Simulation summary

KAc$_{2}$NbO$_{6}$ (C2/m)
functional: DFT-r2SCAN
conduction-band effective mass: 2.10 m₀

CoSnF$_{6}$ (R-3), at 600 K
functional: r2SCAN+U
intragranular κ$_{lat}$ along the a axis (grain size 100 nm): 2.2 W/mK
intragrain lattice thermal conductivity along b for a grain size of 100 nm: 2.2 W/mK
grain-interior phonon thermal conductivity parallel to c at 100 nm grain size: 2.8 W/mK

NiP$_{4}$ (P2$_{1}$/c)
functional: DFT-r2SCAN
compression modulus: 99 GPa

amorphous Si$_{4}$N$_{2}$O$_{5}$, $\mathrm{O_{i}}$, mean over sites
functional: DFT-HSE06
remark: this method failed its lab check in oxides; a learned potential made the glass; HSE06 spreads holes too much in silica; only 3 of 6 sites gave a value
defect U_eff, charge state 0: 2.65 eV

zinc hexafluoroantimonate (ZnSb$_{2}$F$_{12}$) (P-1), (001)-oriented surface, F termination above F, F and Sb, from the bulk band edges
functional: r2SCAN+rVV10
conduction band minimum below the vacuum level: 6.17 eV

Pd$_{3}$S$_{4}$ (Fd-3m)
functional: DFT-r2SCAN
elastic tensor component C$_{11}$: 151 GPa
elastic tensor component C$_{12}$: 95.0 GPa
elastic tensor component C$_{44}$: 28.9 GPa

2H-AgGaO2 (P63/mmc)
functional: DFT-r2SCAN
remark: without LO-TO splitting
ω$_{max}$(Γ): 700 cm^-1
experimental value: AgGaO2 (3-layer polytype, R-3m): highest zone-centre phonon = 674 cm⁻¹ (powder, Raman)

Pb(111)/TiO2-terminated SrTiO$_{3}$(001)
functional: r2SCAN+rVV10 with HSE06 band edges
electron Schottky barrier: 0.31 eV

Lu$_{2}$FeGa$_{8}$ (P4/mmm)
functional: DFT-r2SCAN
Lu-5d N(E$_{F}$) per eV per Lu atom: 0.33
Lu-4f N(E$_{F}$) per eV per Lu atom: 0.005
Fe-3d N(E$_{F}$) per eV per Fe atom: 0.89
Ga-4s N(E$_{F}$) per eV per Ga atom: 0.057
Ga-4p N(E$_{F}$) per eV per Ga atom: 0.17

Ni2LaSrSb2 (P-3m1)
functional: DFT-r2SCAN
plasma frequency: 3.05 eV
√⟨v_F²⟩: 5.30 ×10⁵ m/s
product of resistivity and mean free path: 28.9 ×10⁻¹⁶ Ω m²
min. plasma freq.: 0.38 eV
ω$_{p}$,max: 3.72 eV
figure of merit ρλ along the optimal transport axis: 19.4 ×10⁻¹⁶ Ω m²

Cu$_{3}$InO$_{6}$ (Cmmm)
functional: DFT-r2SCAN
bulk modulus divided by modulus of rigidity: 2.51
longitudinal elastic wave velocity (v$_{l}$): 6.74 km s⁻¹
transverse sound velocity: 3.44 km s⁻¹
average sound velocity: 3.85 km s⁻¹
Θ$_{D}$: 526 K
minimum lattice contribution to the thermal conductivity: 1.6 W/mK

Ga$_{8}$Sn$_{3}$Te$_{17}$ (Pm)
functional: r2SCAN+rVV10
theoretical E$_{P}$ at the smallest direct gap: 0.20 eV

Sr$_{2}$PO$_{3}$N (Pnma)
functional: DFT-r2SCAN
m*$_{h}$,b: 0.74 m₀
c-axis hole effective mass: 1.6 m₀
effective mass of holes in the a direction: 41 m₀

RbLiBi$_{2}$Se$_{4}$ (Cmcm)
functional: r2SCAN+rVV10
absolute value of the nuclear quadrupole coupling constant of lithium: 0.080 MHz
highest pure quadrupole resonance frequency of lithium: 0.044 MHz
EFG tensor eigenvalue V$_{zz}$ for Bi: 2.30 ×10²¹ V/m²
η$_{Q}$(Bi): 0.25
absolute value of the nuclear quadrupole coupling constant of bismuth: 23.5 MHz
highest pure quadrupole resonance frequency of bismuth: 3.89 MHz

YScIn$_{2}$ (Fm-3m)
functional: DFT-r2SCAN
average Bader charge of Y: 1.39 e
average Bader charge of Sc: 1.32 e
average Bader charge of In: -1.35 e

Ba$_{6}$BiPo$_{2}$I$_{3}$ (C2/m)
functional: r2SCAN+rVV10
electronic density of states N(E$_{F}$) with SO coupling: 0.38 per eV per atom

C$_{4}$H$_{6}$N$_{14}$Ni (P-1)
functional: r2SCAN+rVV10
average volume of nickel atoms by Bader partitioning: 8.9 Å³
average volume of carbon atoms by Bader partitioning: 7.9 Å³
average volume of nitrogen atoms by Bader partitioning: 12.2 Å³
average volume of hydrogen atoms by Bader partitioning: 5.1 Å³

YCrFeSi$_{2}$ (I-4m2)
functional: DFT-r2SCAN
DOS at the Fermi level: 0.39 per eV per atom

YMg$_{14}$Fe (Amm2)
functional: DFT-r2SCAN
magnetization M: 0.15 μ_B/atom

LiMo$_{2}$(PO$_{4}$)$_{3}$ (P-1)
functional: r2SCAN+U
maximum spin moment within an atomic sphere: 1.11 μB

TaHf$_{2}$MoCo$_{2}$ (Fmm2)
functional: r2SCAN+rVV10
D(E) averaged from about 0.2 eV below to about 0.2 eV above E$_{F}$: 0.843 states/eV per atom

I-42d ZnSnP2(100) on P-4m2 Si3Ge(110) [diamond structure (100)]
functional: r2SCAN+rVV10
minimum film–substrate interatomic distance: 2.28 angstrom

CrRh$_{4}$ (I4/m), -3% biaxial strain in the (001) plane, other dimensions held
functional: PBEsol+DMFT
largest local d moment surviving at long times in the paramagnet: 1.304 μB
maximum instantaneous local moment of a d shell: 2.468 μB
effective mass enhancement: 1.700

La$_{8}$Ge$_{3}$Te$_{4}$S (R-3m)
functional: r2SCAN+rVV10
absolute value of the nuclear quadrupole coupling constant of sulfur: 0.669 MHz
highest pure quadrupole resonance frequency of sulfur: 0.335 MHz